Reported measurements

formula, source, unit cell volume [Å³]
"Ta2AlC (P63/mmc, 8 atoms per cell, polycrystal, experiment)", lab-measured, 114
"Ti5FeSb2 (I4/mcm, Z = 4, diffraction)", lab-measured, 568
"LiNi2P2 (I4/mmm, Z = 2, diffraction)", lab-measured, 130
"ThMn2Ge2 (ThCu2Si2 type, I4/mmm, 10 atoms per cell, 293 K)", lab-measured, 182
"CoC2S2N2 (C2/m, 14 atoms per cell, 300 K, diffraction)", lab-measured, 234
"UGa3 (Cu3Au type, Pm-3m, 4 atoms per cell)", lab-measured, 77
"LiNbO2 (P63/mmc, Z = 2, experimental value quoted from earlier work)", lab-measured, 76
"NaH2N (Fddd, 64 atoms per cell, diffraction)", lab-measured, 754
"CdCr2O4 (Fd-3m, Z = 8)", lab-measured, 635
"La4In5S13 (Pbam, Z = 2, diffraction)", lab-measured, 1030
"Ca2Ni7 (Gd2Co7 type, R-3m, hexagonal axes, Z = 6, X-ray diffraction)", lab-measured, 784
"ZnAl2S4 (spinel, Fd-3m, 56 atoms per cell)", lab-measured, 990
"CuH10SO9 (P-1, Z = 2, diffraction)", lab-measured, 366
"CaH10C3N2Cl2O4 (P-1, Z = 2, 293 K, diffraction)", lab-measured, 508
"Ag3SbS3 (pyrargyrite, R3c, hexagonal axes, Z = 6)", lab-measured, 922
"ScCu (Pm-3m, 2 atoms per cell, experimental lattice constant quoted from earlier work)", lab-measured, 35
"La21Fe8Sn7C12 (Fm-3m, 192 atoms per cell, 293 K, diffraction)", lab-measured, 4580
"Al2O3 (corundum, R-3c, hexagonal axes, 30 atoms per cell, 298 K)", lab-measured, 253
"EuOs4Sb12 (Im-3, Z = 2, X-ray diffraction)", lab-measured, 809
"LiIO3 (α, P63, Z = 2, single crystal)", lab-measured, 135
"Sr2IrO4 (K2NiF4-related, tetragonal, I41/acd, Z = 8, approximate, rounded value)", lab-measured, 786
"NdSb (Fm-3m, Z = 4, diffraction)", lab-measured, 252
"SnHo3C (cubic antiperovskite, Pm-3m, 5 atoms per cell)", lab-measured, 113
"CuInSe2 (chalcopyrite, I-42d, 16 atoms per cell, 298 K)", lab-measured, 387
"SrC2O10N8H12Cl2 (P-1, 70 atoms per cell, 153 K, diffraction)", lab-measured, 742
"FeN (NiAs type, P63/mmc, Z = 2, idealized composition, at 0.1 MPa after high-pressure synthesis, synchrotron X-ray diffraction)", lab-measured, 34
"Ba2PbO4 (I4/mmm, 14 atoms per cell, diffraction)", lab-measured, 246
"C8H6Br2HgN4 (P21/c, 42 atoms per cell, 296 K, diffraction)", lab-measured, 568
"KSrNb2O6F (Immm, Z = 4, 298 K, diffraction)", lab-measured, 660
"Fe2CdO4 (spinel, Fd-3m, 56 atoms per cell)", lab-measured, 658
"CsAg7S4 (P4/n, 48 atoms per cell, 296 K, diffraction)", lab-measured, 1050
"TiNi3 (DO24, P63/mmc, Z = 4)", lab-measured, 186